First-principles data

At the HSE03 level, SnHfV2S8 (P2/m) (on the lattice of SnHfNb2S8) shows a largest spin moment on one atom of 1.260 μB.

At the r²SCAN level, BaCu<sub>2</sub>Al<sub>5</sub> (Immm) shows a mean interband ε2 from 800 to 2500 nm of 21.

According to r2SCAN+rVV10, LaYTe3 (Cmcm) (at 600 K) has a lattice thermal conductivity of 0.73 W/(m K), an isotopically pure lattice thermal conductivity of 0.73 W/(m K), a lattice thermal conductivity in 100 nm grains of 0.64 W/(m K), a lattice thermal diffusivity of 0.60 mm²/s, an isochoric heat capacity of 1.22 MJ/(m³ K) and a heat capacity weighted anharmonic linewidth percent of frequency of 5.1.

At the r2SCAN+U+rVV10 level, CsHg<sub>2</sub>MnBr<sub>8</sub> (P-1) shows a net magnetic moment of 0.33 μB/atom.

At the r²SCAN level, Nb<sub>4</sub>AuC<sub>2</sub>S (P-6m2) shows a states at the Fermi level of 0.37 per eV per atom.

According to r²SCAN, a neutral vacancy on the rubidium sublattice (V<sub>Rb</sub>) in RbZn<sub>4</sub>(BO<sub>3</sub>)<sub>3</sub> (P2/c) (rubidium chemical potential at its upper limit) has a formation energy of 5.13 eV.

According to r²SCAN, IrGaB (Cmcm) has a quadrupole coupling size (B) of 1.09 MHz and a highest NQR line (B) of 0.550 MHz.

At the r2SCAN+SOC level, electrons in BiCuOSe (P4/nmm) (remark: The undoped crystal's own electrons and holes change the coefficient by 10 μV/K or more up to 10¹⁸ per cm³ at 300 K, up to 10¹⁹ at 600 K and up to 10²⁰ at 900 K, and the second set's often at heavier doping and lower temperature too. Those values hang on the gap, and on giving electrons and holes the same relaxation time. r2SCAN usually makes a gap too narrow. HSE06 gives these bands a gap of 0.72 eV) shows a highest power factor over relaxation time (300 K) of 8.9 ×10¹⁰ W/(m K² s), a highest power factor over relaxation time (600 K) of 30 ×10¹⁰ W/(m K² s) and a highest power factor over relaxation time (900 K) of 55 ×10¹⁰ W/(m K² s).

According to GGA-PBEsol, PtNiGeSi (Pmm2) (under 7.5 GPa) has a lowest optical phonon at the zone centre (negative if imaginary) of 138.8 cm⁻¹.

According to r2SCAN+rVV10, SbICl<sub>6</sub> (P-1) has a field gradient Vzz (Sb) of 18.7 ×10²¹ V/m², a field gradient's asymmetry (Sb) of 0.08, a quadrupole coupling size (Sb) of 246 MHz, a highest NQR line (Sb) of 73.6 MHz, a field gradient Vzz (I) of 196 ×10²¹ V/m² and a field gradient's asymmetry (I) of 0.04.

At the r2SCAN+rVV10 level, the Zr<sub>5</sub>Te<sub>8</sub> (20-1) surface (C2/m) (top layer 4 Te, then Zr) shows a work function of 4.85 eV.

According to GGA-PBEsol, KAgBr<sub>2</sub> (Pmmn) (SL with (m, n) = (2, 2)) has a density of 4.489 g/cm³, a mean distance to the nearest neighbour of 2.876 Å, a lattice constant a of 4.205 Å, a lattice constant b of 6.277 Å, a lattice constant c of 8.598 Å and a mean distance from K to its 6 nearest neighbours of 3.196 Å.

According to HSE, the (110) surface of K2PdAs2 (Cmcm) (ending in K over As, from the bulk band edges) has a surface ionization energy of 2.53 eV.

At the GFN1-xTB (tight binding) level, PbTe (P6<sub>3</sub>/mmc) (uniaxial [11-20] strain of +0.8%) (remark: without LO-TO splitting) shows a highest zone-center phonon frequency of 162 cm-1. Experimentally, unstrained PbTe (rock salt, Fm-3m) has a highest zone-centre phonon of 18 cm⁻¹ (5 K, optical spectroscopy).

At the HSE level, Al2GeO5 (Pnnm) shows a calculated least direct gap of 5.70 eV and a calculated band gap with spin-orbit coupling of 5.70 eV.

At the r²SCAN level, PbCdF<sub>4</sub> (P4/mmm) shows a mean Bader basin volume (Pb) of 20.2 Å³, a mean Bader basin volume (Cd) of 14.3 Å³ and a mean Bader basin volume (F) of 13.8 Å³.

According to r2SCAN with HSE06 band edges, the nitrogen self-interstitial (N<sub>i</sub>) in Zr<sub>3</sub>O<sub>3</sub>N<sub>2</sub> (Cm) (under the most favorable growth conditions for the defect) (remark: further charges may be stable) has a formation energy with Fermi level at valence band top (charge +3) of -0.91 eV, a formation energy with Fermi level at valence band top (charge +2) of 0.51 eV, a formation energy with Fermi level at valence band top (charge +1) of 1.72 eV, a formation energy with Fermi level at valence band top (charge 0) of 3.13 eV and a formation energy with Fermi level at valence band top (charge -1) of 4.96 eV.

According to r²SCAN, Sr<sub>2</sub>GeSi<sub>2</sub> (C2/m) has a states at the Fermi level of 0.39 per eV per atom.

At the r2SCAN+U level, AgCrOF<sub>4</sub> (P-1) (T = 300 K) shows a frequency below which heat is carried in 100 nm grains (50%) of 71 cm-1 and a frequency below which heat is carried in 100 nm grains (90%) of 308 cm-1.

According to r²SCAN, PdGaAl<sub>4</sub> (I4<sub>1</sub>/amd) has a states at the Fermi level per eV per atom of its element (Pd 4d) of 0.047, a states at the Fermi level per eV per atom of its element (Ga 4s) of 0.024, a states at the Fermi level per eV per atom of its element (Ga 4p) of 0.23 and a states at the Fermi level per eV per atom of its element (Al 3p) of 0.20.

At the r²SCAN level, baddeleyite (ZrO<sub>2</sub>) shows a static dielectric constant of 20.1. Measurements on ZrO2 (P21/c) find a static permittivity of 25 (monoclinic).

At the r²SCAN level, BaAu<sub>4</sub>Sn<sub>6</sub> (P-6m2) shows a plasma frequency of 4.15 eV, a rms Fermi velocity of 6.80 ×10⁵ m/s, a resistivity times mean free path of 20.8 ×10⁻¹⁶ Ω m², a lowest plasma frequency of 3.98 eV, a highest plasma frequency of 4.48 eV and a resistivity times mean free path along best axis of 17.5 ×10⁻¹⁶ Ω m².

According to HSE06+SOC, p-type carriers in 2H β-CuSCN has a highest power factor over relaxation time (300 K) of 7.7 ×10¹⁰ W/(m K² s), a highest power factor over relaxation time (600 K) of 23 ×10¹⁰ W/(m K² s) and a highest power factor over relaxation time (900 K) of 40 ×10¹⁰ W/(m K² s).

At the HSE level, Na<sub>2</sub>LaSbS<sub>4</sub> (P2/m) shows a volume of 24.2 Å³/atom.